DFT results

TlPbUCl₆ (P3̄1c, trigonal) by r2SCAN+U -> on-site magnetic moment m_U 2.72 Bohr magnetons
NpCmPo₆ (Amm2, orthorhombic) by r2SCAN+rVV10 -> on-site magnetic moment m_Np 3.87 Bohr magnetons
FeCo₂Pt₆ (C2/m, monoclinic) by r2SCAN meta-GGA -> on-site magnetic moment m_Fe 3.44 Bohr magnetons, on-site magnetic moment m_Co 2.22 Bohr magnetons
Hf₂ZrCo₃ (Cmmm, orthorhombic) by r2SCAN meta-GGA -> on-site magnetic moment m_Hf -0.19 Bohr magnetons, on-site magnetic moment m_Zr -0.20 Bohr magnetons
ZrMnPt₆ (P4/mmm, tetragonal) by r2SCAN meta-GGA -> on-site magnetic moment m_Mn 4.20 Bohr magnetons
Li₄Pu₃HfS₈ (R3̄m, rhombohedral) by r2SCAN meta-GGA -> on-site magnetic moment m_Pu 4.85 Bohr magnetons, on-site magnetic moment m_Hf 0.12 Bohr magnetons
Hf₆FeSn₂ (P6̄2m, hexagonal) by r2SCAN meta-GGA -> on-site magnetic moment m_Fe 1.38 Bohr magnetons
Sr₃NiIrO₆ (R3̄c, rhombohedral) by r2SCAN+U -> on-site magnetic moment m_Ni 1.66 Bohr magnetons, on-site magnetic moment m_Ir -0.45 Bohr magnetons [measured: ordered moment = 1.5 μB (rhombohedral chain structure (K4CdCl6-type), for Ni, 2 K, neutron powder diffraction), ordered moment = 0.5 μB (rhombohedral chain structure (K4CdCl6-type), for Ir, 2 K, neutron powder diffraction)]
CrFe₄Rh₅ (P4/mmm, tetragonal) by r2SCAN meta-GGA -> on-site magnetic moment m_Cr 2.88 Bohr magnetons
NiPd₆Cu₅ (Cmmm, orthorhombic) by r2SCAN meta-GGA -> on-site magnetic moment m_Ni 1.27 Bohr magnetons
CaCuVTe₃ (P2₁/m, monoclinic) by r2SCAN+rVV10 -> on-site magnetic moment m_Cu -0.07 Bohr magnetons, on-site magnetic moment m_V 2.24 Bohr magnetons
C6H12CuN6O10 (P-1) by r2SCAN+rVV10 -> on-site magnetic moment m_Cu 0.71 Bohr magnetons
NaPuMoO₄(SO₄) (I4̄, tetragonal) by r2SCAN+U -> on-site magnetic moment m_Pu 4.46 Bohr magnetons
Cs₂U₃PuO₁₂ (R3̄m, rhombohedral) by r2SCAN meta-GGA -> on-site magnetic moment m_Pu 3.52 Bohr magnetons
SrAg₃Mn₄O₁₂ (Im3̄, cubic) by r2SCAN+U -> on-site magnetic moment m_Ag 0.08 Bohr magnetons, on-site magnetic moment m_Mn 3.28 Bohr magnetons, on-site magnetic moment m_O -0.03 Bohr magnetons
Ca₂MgPtO₆ (P2₁/c, monoclinic) by r2SCAN meta-GGA -> on-site magnetic moment m_Pt 0.57 Bohr magnetons
Fe4Rh5Pt (P4/mmm) by r2SCAN meta-GGA -> on-site magnetic moment m_Pt 0.42 Bohr magnetons
SrEuTe₂ (R3̄m, rhombohedral) by r2SCAN+rVV10 -> on-site magnetic moment m_Eu 6.91 Bohr magnetons, on-site magnetic moment m_Te -0.04 Bohr magnetons
Ca6RuGa2 (P-62m) by r2SCAN meta-GGA -> on-site magnetic moment m_Ru 0.08 Bohr magnetons, on-site magnetic moment m_Ga 0.08 Bohr magnetons
AmTiO3Cl (C2/m) by r2SCAN meta-GGA -> on-site magnetic moment m_Am 5.29 Bohr magnetons
V₂Co₄Ni₃ (C2/m, monoclinic) by r2SCAN meta-GGA -> on-site magnetic moment m_V -0.89 Bohr magnetons
Li₄CrSiO₆ (C2, monoclinic) by r2SCAN+U -> on-site magnetic moment m_Cr 1.68 Bohr magnetons
YCr₂Mn₁₀ (Cmcm, orthorhombic) by r2SCAN meta-GGA -> on-site magnetic moment m_Y -0.08 Bohr magnetons, on-site magnetic moment m_Cr -3.09 Bohr magnetons
Pu₃I₃Cl₅ (P6̄2m, hexagonal) by r2SCAN+U -> on-site magnetic moment m_Pu 5.04 Bohr magnetons, on-site magnetic moment m_I -0.04 Bohr magnetons